Calculated properties

Within PET-OMAD-S (machine-learned potential), NaLi3Te2 (Pn-3m) is found to have an orientation-averaged linear thermal expansion coefficient α_L(300 K) of 23.21 ×10⁻⁶ K⁻¹, a Grüneisen parameter at 300 K of 1.143, a heat capacity at 300 K under constant pressure of 143.22 J/(mol K) and an entropy at 298.15 K of 211.68 J/(mol K). Within PET-OMAD-S (machine-learned potential), In3P2Sb (I-4m2) is found to have a lowest optical phonon frequency at Γ (imaginary shown as negative) of 43.88 cm-1, an orientation-averaged linear thermal expansion coefficient α_L(300 K) of 4.421 ×10⁻⁶ K⁻¹, a Grüneisen parameter at 300 K of 0.527, a heat capacity at 300 K under constant pressure of 139.80 J/(mol K) and an entropy at 298.15 K of 220.68 J/(mol K). Within DFT-PBEsol, hexagonal Na₃Sb is found to have a lowest optical phonon frequency at Γ (imaginary shown as negative) of 46.49 cm-1, an orientation-averaged linear thermal expansion coefficient α_L(300 K) of 25.85 ×10⁻⁶ K⁻¹, a linear thermal expansion coefficient perpendicular to the c axis at 300 K of 30.66 ×10⁻⁶ K⁻¹, a CTE ∥ c at 300 K of 16.24 ×10⁻⁶ K⁻¹, a Grüneisen parameter at 300 K of 1.152 and a heat capacity at 300 K under constant pressure of 99.28 J/(mol K). ordered Mo₀.₇₅W₀.₂₅ (Fm3̄m) was studied in DFT-PBEsol, where its orientation-averaged linear thermal expansion coefficient α_L(300 K) equals 4.812 ×10⁻⁶ K⁻¹, its Grüneisen parameter at 300 K equals 1.662, its heat capacity at 300 K under constant pressure equals 23.82 J/(mol K) and its entropy at 298.15 K equals 29.60 J/(mol K). Within DFT-PBEsol, half-Heusler HfPdSn is found to have a lowest optical phonon frequency at Γ (imaginary shown as negative) of 153.0 cm-1, an orientation-averaged linear thermal expansion coefficient α_L(300 K) of 7.639 ×10⁻⁶ K⁻¹, a Grüneisen parameter at 300 K of 1.648, a heat capacity at 300 K under constant pressure of 72.54 J/(mol K) and an entropy at 298.15 K of 108.90 J/(mol K). In the lab, CuGaO2 (R-3m) at ambient pressure shows a standard entropy of 83.3 J/(mol K) (298 K). delafossite CuGaO₂ (R3̄m) (pressure: 15 GPa) was studied in PET-OMAD-S (machine-learned potential), where its entropy at 298.15 K equals 79.44 J/(mol K). Within a learned potential, harmonic, at constant volume, on a structure that the potential relaxed and DFT didn't, AgBiSe2 (P-3m1) is found to have a lattice specific heat C_v at 298 K (harmonic phonons, ML potential) of 98.0 J/(mol K). layered LiRhO₂ was studied in PET-OMAD-S (machine-learned potential), where its lowest optical phonon frequency at Γ (imaginary shown as negative) equals 166.4 cm-1, its orientation-averaged linear thermal expansion coefficient α_L(300 K) equals 13.85 ×10⁻⁶ K⁻¹, its linear thermal expansion coefficient perpendicular to the c axis at 300 K equals 15.76 ×10⁻⁶ K⁻¹, its CTE ∥ c at 300 K equals 10.01 ×10⁻⁶ K⁻¹, its Grüneisen parameter at 300 K equals 1.368 and its heat capacity at 300 K under constant pressure equals 79.12 J/(mol K). Within PBEsol, harmonic, at constant volume, Cs2Pt3Se4 (Fmmm) (element: Cs) is found to have a PBEsol harmonic phonon heat capacity C_V at 298 K of 216.0 J/(mol K). As measured, RbF (Fm-3m) has a linear thermal expansion coefficient of 27.5 10⁻⁶/K (295 K), a Grüneisen parameter of 1.427 (rock salt, 300 K, pulse ultrasonic), a heat capacity of 12.2 cal/(mol K) and a standard entropy of 74 J/(mol K) (298 K). Within DFT-PBE, rock-salt RbF (Fm3̄m) is found to have an orientation-averaged linear thermal expansion coefficient α_L(300 K) of 37.86 ×10⁻⁶ K⁻¹, a Grüneisen parameter at 300 K of 1.683, a heat capacity at 300 K under constant pressure of 51.06 J/(mol K) and an entropy at 298.15 K of 83.22 J/(mol K). Within PET-MAD, harmonic (on a structure that the potential relaxed and DFT didn't), Cu3 K4 S8 Y3 (C2/m) (element: Cu) is found to have an upper-to-lower edge frequency ratio of the lowest phonon band gap (machine-learning potential, 1 if no gap) of 1.13, a MLIP zero-point energy E_ZPE of 32.2 meV per atom, a vibrational entropy at 298 K by a learned potential of 596 J/(mol K), a lattice specific heat C_v at 298 K (harmonic phonons, ML potential) of 419 J/(mol K) and a copper phonon band centre from a machine-learned interatomic potential of 126 cm-1. Within DFT-PBEsol, B6 Ta2 V1 (R3̄m) is found to have an orientation-averaged linear thermal expansion coefficient α_L(300 K) of 6.087 ×10⁻⁶ K⁻¹, a Grüneisen parameter at 300 K of 1.810, a heat capacity at 300 K under constant pressure of 147.87 J/(mol K) and an entropy at 298.15 K of 129.33 J/(mol K).